bcc Fe (Im-3m): calculated and measured properties

Poisson's ratio: calculated: rev-vdW-DF2 0.303; optB86b-vdW 0.303; optB88-vdW 0.305; r2SCAN 0.337; LDA 0.298; AM05 0.297; RPBE 0.315; rSCAN 0.351; PET-OMat-S (machine-learned potential) 0.228; PBEsol 0.3; r2SCAN+D3 0.332; PBE 0.309; SCAN 0.435; PBE+D3 0.298 | expt.: 0.29 (polycrystal, 295 K)
Bulk modulus: calculated: PBE 192.9 GPa; LDA 253.7 GPa; r2SCAN+D4 180 GPa; SevenNet-0 (machine-learned potential) 95.71 GPa; SevenNet-l3i5 (machine-learned potential) 103.1 GPa; PBE+D3 213 GPa; PET-OMat-S (machine-learned potential) 122.5 GPa; LAK 155.5 GPa; CHGNet 0.3.0 (machine-learned potential) 109.3 GPa; rev-vdW-DF2 208.1 GPa; optB86b-vdW 203.7 GPa; PBEsol 224.3 GPa; rSCAN 187 GPa; r2SCAN 178.5 GPa | expt.: 165 GPa; 168 GPa (α, 300 K); 169.8 GPa (293 K, soft); 168.3 GPa (bcc)
Density: calculated: r2SCAN 7.88 g/cm³; PBE 8.166 g/cm³; PBEsol 8.561 g/cm³; r2SCAN+rVV10 7.96 g/cm³ | expt.: 7870 kg/m³, or 7.87 g/cm³ (at STP); 7800 kg/m³, or 7.8 g/cm³ (purified); 7.86 g/cm³ (bc cubic, 293 K)
Thermal expansion at 300 K: calculated: r2SCAN, quasi-harmonic to first order 11.9 10⁻⁶/K; r2SCAN 11.9 10⁻⁶/K | expt.: 11.6 10⁻⁶/K (295 K); 12 10⁻⁶/K (at STP); 11.7 10⁻⁶/K (alpha)
Heat capacity at 300 K: calculated: r2SCAN 23.8 J/(K mol Fe); r2SCAN, quasi-harmonic to first order, at constant pressure, with the electrons' part, if any 23.8 J/(K mol Fe) | expt.: 25.1 J/(mol K) (heat capacity, solid); 25 J/(mol K) (heat capacity, α, bcc, 298 K)
Net moment: calculated: OFR2 2.14 μB/atom; PBE 2.17 μB/atom; rev-vdW-DF2 2.14 μB/atom; MVS 2.628 μB/atom; LDA 2.053 μB/atom; PBEsol+SOC 2.091 μB/atom; PBEsol 2.13 μB/atom; PBE+D3 2.13 μB/atom; PBE+rVV10L 2.161 μB/atom; r2SCAN 2.646 μB/atom; vdW-DF-cx 2.15 μB/atom; optB88-vdW 2.135 μB/atom; PBE0 2.87 μB/atom; RPBE 2.23 μB/atom | expt.: 2.2 μB (saturation moment per atom, bcc, 0 K); 2.22 μB (saturation moment per atom, ground state); 2.216 μB (saturation moment per atom, α, bcc)